Simulation summary

r²SCAN+rVV10 gives I41/amd Mo2N(001) on Pm-3m Sr3SnO(110) a work of separation of 1.25 J/m², a shortest distance across of 2.55 Å and a contact potential of 1.72 eV.
r²SCAN gives monoclinic double perovskite HoNbO6Sr2 a field gradient Vzz (Sr) of -4.62 ×10²¹ V/m², a field gradient's asymmetry (Sr) of 0.30, a quadrupole coupling size (Sr) of 34.1 MHz, a highest NQR line (Sr) of 5.64 MHz, a field gradient Vzz (Nb) of 1.30 ×10²¹ V/m² and a field gradient's asymmetry (Nb) of 0.72.
r²SCAN+rVV10 predicts that cubic Sc2O3(100) grown on ferroelectric orthorhombic HfO2(100), coincidence cell 2 has a work of separation of 1.89 J/m², a shortest distance across of 2.08 Å and an interface dipole of -0.392 eV.
r²SCAN predicts that HO2PaSe (space group P21/m) has a calculated least direct gap of 0.70 eV and a calculated band gap with spin-orbit coupling of 0.30 eV.
r²SCAN gives Gd2Ge2OSc2 (space group I4/mmm) an absorption of a small sphere in water (400 to 700 nm) of 15 μm²/μm³ and an absorption of a small sphere in water (700 to 1350 nm) of 6.3 μm²/μm³.
r²SCAN+rVV10 gives Ba3Bi3In8 (space group Immm) a formation energy of -0.49 eV/atom.
r²SCAN predicts that ZrZn2Sb (space group I-4m2) has a nearest neighbours (Zn–Sb) of 2.83 Å and a nearest neighbours (Zr–Zn) of 2.83 Å.
r²SCAN+rVV10 gives Cs2HgTe2 (space group I4/mmm) a field gradient Vzz (Cs) of 11.2 ×10²¹ V/m², a field gradient's asymmetry (Cs) of 0.00, a quadrupole coupling size (Cs) of 0.932 MHz, a highest NQR line (Cs) of 0.200 MHz, a field gradient Vzz (Te) of 52.8 ×10²¹ V/m² and a field gradient's asymmetry (Te) of 0.00.
r²SCAN predicts that Cu3InPd4 (space group P4/mmm) has a nearest neighbours (Pd–Cu) of 2.60 Å and a nearest neighbours (Pd–In) of 2.70 Å.
RPA+ on r²SCAN's orbitals gives interstitial B diffusion in anatase titania (q=+3) (remark: this method missed its lab check) a migration barrier (in all three dimensions) of 1.21 eV.
rev-vdW-DF2 predicts that InO(NO3) (space group Pcca) has a net magnetic moment of 0.00 μB/atom.
r²SCAN gives AgNi2Sc6 (space group Immm) a nearest neighbours (Ni–Ni) of 2.46 Å, a nearest neighbours (Sc–Ni) of 2.51 Å and a nearest neighbours (Sc–Ag) of 2.81 Å.
r²SCAN predicts that NNa4O4Re (space group I4) has a nearest neighbours (Re–N) of 1.71 Å, a nearest neighbours (Re–O) of 1.89 Å and a nearest neighbours (Na–O) of 2.26 Å.
r²SCAN predicts that NiRuY2Zn (space group Imm2) has an absorption of a small sphere in water (400 to 700 nm) of 13 μm²/μm³ and an absorption of a small sphere in water (700 to 1350 nm) of 5.6 μm²/μm³.
B3LYP gives Hg3Se2Br2 (space group C2/m) (remark: it relaxed far from the starting structure) a formation energy of -0.37 eV/atom.
AM05 predicts that La2AsTe (space group P4/mmm) (on the lattice of La2AsSe) has a lowest optical phonon at the zone centre (negative if imaginary) of 64.67 cm⁻¹.
r²SCAN+rVV10 gives GeLa2S (space group I41/amd) (remark: metallic, and in good metals electrons carry most of the heat) a bulk over shear modulus of 1.67, a longitudinal sound speed of 4.68 km/s, a transverse sound speed of 2.70 km/s, a mean sound speed of 3.00 km/s, a Debye temperature of 294 K and a minimum lattice thermal conductivity of 0.61 W/(m K).
r²SCAN predicts that Rh2PtZn (space group I-4m2) has a unscreened plasma energy of free electrons of 3.50 eV, a least unscreened plasma energy over polarisations of 2.84 eV, a lowest plasmon of 23.18 eV, a plasmonic quality −ε1/ε2 at 633 nm of 0.12, a sunlight absorbed by an opaque piece of 32 % and a daylight through a 10 nm film of 13 %.
r²SCAN gives Ca3ScIn12 (space group P4/mmm) a mean Bader basin volume (Ca) of 14.4 Å³, a mean Bader basin volume (Sc) of 13.7 Å³ and a mean Bader basin volume (In) of 28.4 Å³.
r²SCAN+rVV10 gives Cs2PbSbF (space group R3m) a formation energy of -1.41 eV/atom.
r²SCAN with HSE06 band edges gives a Se vacancy (VSe) in Ca3S2Se (space group P-3m1) (in the growth environment that most promotes this defect) (remark: further charges may be stable) a formation energy with Fermi level in mid gap of -0.67 eV.
r²SCANh gives α-Ga2O3 (space group R-3c) a volume of 9.5 Å³/atom. Measurements on Ga2O3 (C2/m) find a volume of 10.44 Å³/atom (273 K, diffraction).
r²SCAN gives Al6Ga2Ir (space group P-62m) a nearest neighbours (Ir–Al) of 2.53 Å and a nearest neighbours (Ga–Al) of 2.59 Å.
r²SCAN predicts that Cu2O4Sc (space group C2/c) has a highest phonon frequency of 681 cm-1, a highest longitudinal phonon frequency at gamma of 681 cm-1, a mean phonon frequency of 368 cm-1, a Debye temperature of the mean phonon frequency of 706 K, a widest phonon gap of 0 cm-1 and a zero point energy of 68.4 meV/atom.